1. MnScW (space group Imma, no. 74): r2SCAN average volume per atom 16.9 Å³ per atom
2. Al2CaPd4Sr (space group Pmm2, no. 25), (1,1) superlattice: MACE-MPA-0 (machine-learned potential) average volume per atom 21.7 Å³ per atom
3. In2YZn2 (space group I4/mmm, no. 139): r2SCAN average volume per atom 21.1 Å³ per atom
4. Ir3Mn (space group I4/mmm, no. 139): r2SCAN average volume per atom 13.9 Å³ per atom
5. Pd3Ag2Sn (space group Cmmm): r2SCAN average volume per atom 16.5 Å³ per atom
6. PbCl2-type barium iodide: rVV10 average volume per atom 42.6 Å³ per atom; vs measured: volume = 42.18 Å³/atom (diffraction)
7. In2Ga2STe3 (space group P3m1), -1.5% biaxial strain in the (0001) plane: HSE06+D3(BJ) average volume per atom 28.4 Å³ per atom
8. CoIn2O8Rh (space group P-1, no. 2): HISS average volume per atom 10.9 Å³ per atom
9. CdCuOS (space group P4/nmm, no. 129), +0.75% equibiaxial strain in (100): r2SCAN average volume per atom 16.4 Å³ per atom
10. In3N2P (space group Cmc21): PET-OMAD-S (machine-learned potential) average volume per atom 18.2 Å³ per atom
11. AcBN2 (space group P-1, no. 2): r2SCAN average volume per atom 14.0 Å³ per atom
12. Au4La3 (space group R-3, no. 148): r2SCAN average volume per atom 25.7 Å³ per atom
13. Ruddlesden-Popper F7K3Zn2: PBEsol average volume per atom 14.5 Å³ per atom; vs measured: volume = 14.60 Å³/atom (diffraction)
14. AgBi6O20P4 (space group P-1, no. 2): r2SCAN average volume per atom 13.6 Å³ per atom
15. Al3As6Ga4InSb2 (space group Cm, no. 8): PET-OMAD-S (machine-learned potential) average volume per atom 24.9 Å³ per atom
16. AlNi2PtSc4 (space group R-3m, no. 166), -1.5% equibiaxial strain in (0001): HSE12s average volume per atom 17.1 Å³ per atom
17. Ir7Si6Y4 (space group Im-3m, no. 229): r2SCAN average volume per atom 16.6 Å³ per atom
18. Fe2LaSi (space group R-3m, no. 166): HISS (remark: doubtful) average volume per atom 20.2 Å³ per atom
19. HgCl (space group I4/mmm): revTPSS average volume per atom 28.8 Å³ per atom; vs measured: volume = 27.35 Å³/atom (diffraction)
20. MgNiRuZr (space group F-43m, no. 216): r2SCAN+rVV10 average volume per atom 15.4 Å³ per atom
21. Sc3In2Al (space group P4/mmm): r2SCAN+SOC average volume per atom 21.3 Å³ per atom
22. Al15Nb2TaZr2 (space group I4/mmm, no. 139): r2SCAN average volume per atom 16.4 Å³ per atom
23. F5MnV (space group Immm, no. 71): r2SCAN+U average volume per atom 13.7 Å³ per atom
24. Ba2O6RuSr (space group I4/m, no. 87), -1% equibiaxial strain in (001): PET-OMat-S (machine-learned potential) (remark: not the ground state) average volume per atom 15.8 Å³ per atom